Simulation summary

r2SCAN+U shifted to the HSE06 gap gives monoclinic LiFeGe<sub>2</sub>O<sub>6</sub> (C2/c) a refractive index in the long-wavelength limit of 1.85, a clamped-ion dielectric permittivity ε(∞) of 3.41, an optical constant n at 589 nm of 1.89, a long-wavelength refractive-index anisotropy of 0.066, a birefringence at a wavelength of 589 nm of 0.079 and a ν<sub>d</sub> of 28.

r2SCAN with HSE06 band edges gives interstitial K in KScO2 (R-3m) (remark: further charges may be stable) a zero-phonon transition energy for hole capture by the q = 0 defect of 4.88 eV, a lattice relaxation energy for hole capture by the 0 charge state of 0.95 eV, an average vibrational quantum for hole capture by a center of charge 0 of 59 meV, a Huang–Rhys factor (lower bound) for hole capture in the 0 charge state of 16.0, a classical energy barrier for hole capture by multiphonon emission at charge 0 of 4.07 eV and an emission peak energy for radiative hole capture in charge state 0 of 3.93 eV.

hybrid DFT (HSE06) gives CaLa2MnO6 (R-3) a calculated direct band gap of 4.27 eV.

phonons at Γ and the response to a field (r2SCAN) predicts that perovskite NaSbO<sub>3</sub> (temperature: 300, bands: hse06, carriers: electrons, doping: 19) has a static dielectric constant used in AMSET of 12.2 and an effective polar optical phonon energy of 60 meV.

In the lab, Pd2Hg5 (P4/mbm) shows a volume of 19.39 Å³/atom (diffraction). DFT (r2SCAN) gives Pd2Hg5 (P4/mbm) a mean atomic volume of 20.3 Å3/atom.

DFT (r2SCAN) predicts that HfGe2 on InAlP2(001) has a γ<sub>int</sub> of -0.28 J m⁻².

r2SCAN+rVV10 gives monoclinic rubidium lithium uranium sulfide Rb2LiUS4 (#10) an effective mass of electrons of 27.00 m0.

DFT (r2SCAN) predicts that orthorhombic Mg<sub>8</sub>IrIn<sub>2</sub> (Immm) has an In-site V<sub>zz</sub> of -5.42 ×10²¹ V/m², a η<sub>Q</sub>(In) of 0.12, a magnitude of the In quadrupole coupling constant of 101 MHz and a highest pure quadrupole resonance frequency of indium of 16.8 MHz.